Simulation summary

Task: estimate the r2SCAN+rVV10 result for laitakarite (Bi₄Se₃) in R-3m, No. 166 (remark: without LO-TO splitting).
Answer: ω_max(Γ) 167 cm^-1

Task: estimate the SevenNet-0 (machine-learned potential) result for RbLiPtF₆ in P312, No. 149 (remark: without LO-TO splitting).
Answer: ω_max(Γ) 562 cm^-1

As measured, Cu3PS4 (Pmn21) has a highest zone-centre phonon of 539 cm⁻¹ (298 K, A' mode, IR and Raman).
Q: What does HSE06 give for copper thiophosphate in P-43m, No. 215 (remark: without LO-TO splitting)?
A: The ω_max(Γ) is 486 cm^-1.

Q: What does r2SCAN give for CaCuAs in P63/mmc (remark: without LO-TO splitting)?
A: The ω_max(Γ) is 250 cm^-1.

Task: estimate the EAM (force field) result for Au₂Ag₅ in C2/m, No. 12 (remark: without LO-TO splitting).
Answer: ω_max(Γ) 162 cm^-1

Q: What does r2SCAN give for Cs₃SnF₇ in P4/mbm, No. 127 (remark: has imaginary modes; without LO-TO splitting)?
A: The ω_max(Γ) is 569 cm^-1.

When NaCa2IO6 (P21/c) is measured, the highest zone-centre phonon is 721 cm⁻¹ (powder, Raman spectroscopy).
Q: What does r2SCAN give for NaCa₂IO₆ in P2₁/c, No. 14 (remark: without LO-TO splitting)?
A: The ω_max(Γ) is 717 cm^-1.

Q: What does r2SCAN give for tantala in C2/m, No. 12 (-1% (100) biaxial strain) (remark: without LO-TO splitting)?
A: The ω_max(Γ) is 1017 cm^-1.

Task: estimate the PBEsol result for CdHg2In3Sb3Te3 in Cm (remark: without LO-TO splitting).
Answer: ω_max(Γ) 180 cm^-1

Q: What does r2SCAN+D3(BJ)-ATM give for RbP₃ in I4/mcm, No. 140 (remark: without LO-TO splitting)?
A: The ω_max(Γ) is 824 cm^-1.

Task: estimate the PET-OMat-S (machine-learned potential) result for Ti2Co3Cu in R-3m (remark: without LO-TO splitting).
Answer: ω_max(Γ) 394 cm^-1

Task: estimate the PBEsol result for YAg₂Si₂ in I4/mmm, No. 139 (remark: without LO-TO splitting).
Answer: ω_max(Γ) 491 cm^-1

Task: estimate the CHGNet 0.3.0 (machine-learned potential) result for InGaAsSb in Pmm2, No. 25 (remark: without LO-TO splitting).
Answer: ω_max(Γ) 165 cm^-1

Q: What does CAM-B3LYP give for ilmenite-type calcium stannate (uniaxially strained by -2% along [11-20]) (remark: without LO-TO splitting)?
A: The ω_max(Γ) is 650 cm^-1.

Q: What does PBEsol give for Rb₂LaBiTe₄ in P2/m, No. 10 (same cell size and shape as Cs₂LaBiTe₄) (remark: without LO-TO splitting)?
A: The ω_max(Γ) is 135 cm^-1.

Q: What does r2SCAN+U give for AgCo(SO₄)₂ in C2/m, No. 12 (remark: has imaginary modes; without LO-TO splitting)?
A: The ω_max(Γ) is 1170 cm^-1.